Calculated properties

Y2IrPd3Ge4 (space group P4mm, no. 99) was studied in r2SCAN meta-GGA, where its stiffness matrix element C11 equals 185 GPa, its stiffness matrix element C12 equals 92.4 GPa, its stiffness matrix element C13 equals 124 GPa, its stiffness matrix element C33 equals 188 GPa, its stiffness matrix element C44 equals 44.7 GPa and its stiffness matrix element C66 equals 22.7 GPa.
NiPt5 (space group C2/m) was studied in r2SCAN meta-GGA, where its stiffness matrix element C11 equals 312 GPa, its stiffness matrix element C12 equals 194 GPa, its stiffness matrix element C13 equals 208 GPa, its stiffness matrix element C22 equals 388 GPa, its stiffness matrix element C23 equals 172 GPa and its stiffness matrix element C33 equals 376 GPa.
Within r2SCAN meta-GGA, Rh2GaSn (space group P4/mmm, no. 123) is found to have a stiffness matrix element C11 of 307 GPa, a stiffness matrix element C12 of 101 GPa, a stiffness matrix element C13 of 144 GPa, a stiffness matrix element C33 of 258 GPa, a stiffness matrix element C44 of 36.3 GPa and a stiffness matrix element C66 of 35.9 GPa.
Ta11W (space group Cmmm, no. 65) was studied in r2SCAN meta-GGA, where its stiffness matrix element C44 equals 73.6 GPa, its stiffness matrix element C55 equals 73.0 GPa and its stiffness matrix element C66 equals 60.9 GPa.
Ti4AuC2Sb (space group P-6m2, no. 187) was studied in r2SCAN meta-GGA, where its stiffness matrix element C11 equals 265 GPa, its stiffness matrix element C12 equals 112 GPa, its stiffness matrix element C13 equals 95.8 GPa, its stiffness matrix element C33 equals 288 GPa and its stiffness matrix element C44 equals 58.3 GPa.
Pd2Cu3Au (space group P4/mmm, no. 123) was studied in r2SCAN meta-GGA (remark: elastically unstable), where its stiffness matrix element C11 equals 171 GPa, its stiffness matrix element C12 equals 174 GPa, its stiffness matrix element C13 equals 157 GPa, its stiffness matrix element C33 equals 204 GPa, its stiffness matrix element C44 equals 94.4 GPa and its stiffness matrix element C66 equals 102 GPa.
Within r2SCAN meta-GGA, Cs4CaMg3F12 (space group R-3m, no. 166) is found to have a stiffness matrix element C11 of 83.3 GPa, a stiffness matrix element C12 of 31.6 GPa, a stiffness matrix element C13 of 31.0 GPa, a stiffness matrix element C33 of 104 GPa, a stiffness matrix element C44 of 24.2 GPa and a stiffness matrix element C14 of -1.0 GPa.
MgCdSe2 (space group P-4m2, no. 115) was studied in r2SCAN+rVV10, where its stiffness matrix element C11 equals 78.9 GPa, its stiffness matrix element C12 equals 32.4 GPa, its stiffness matrix element C13 equals 46.3 GPa, its stiffness matrix element C33 equals 62.2 GPa, its stiffness matrix element C44 equals 23.2 GPa and its stiffness matrix element C66 equals 8.9 GPa.
Within r2SCAN meta-GGA, CuIrS4 (space group P2_1/c, no. 14) is found to have a stiffness matrix element C11 of 215 GPa, a stiffness matrix element C12 of 55.0 GPa, a stiffness matrix element C13 of 58.6 GPa, a stiffness matrix element C22 of 249 GPa, a stiffness matrix element C23 of 83.4 GPa and a stiffness matrix element C33 of 252 GPa.
Within r2SCAN meta-GGA, BaAg3Si2 (space group C2/m, no. 12) is found to have a stiffness matrix element C44 of 30.2 GPa, a stiffness matrix element C55 of 42.8 GPa, a stiffness matrix element C66 of 31.0 GPa, a stiffness matrix element C15 of -15.0 GPa, a stiffness matrix element C25 of -0.3 GPa and a stiffness matrix element C35 of 0.5 GPa.
Within r2SCAN meta-GGA, La2Pd2In3 (space group C2/m, no. 12) is found to have a stiffness matrix element C46 of -6.8 GPa.
When RbBr (Fm-3m) is measured, the C11 is 31.51 GPa (300 K), the C12 is 4.74 GPa and the C44 is 4.085 GPa (4.2 K). rock-salt RbBr (space group Fm-3m, no. 225) was studied in r2SCAN+rVV10, where its stiffness matrix element C11 equals 40.4 GPa, its stiffness matrix element C12 equals 3.5 GPa and its stiffness matrix element C44 equals 3.6 GPa.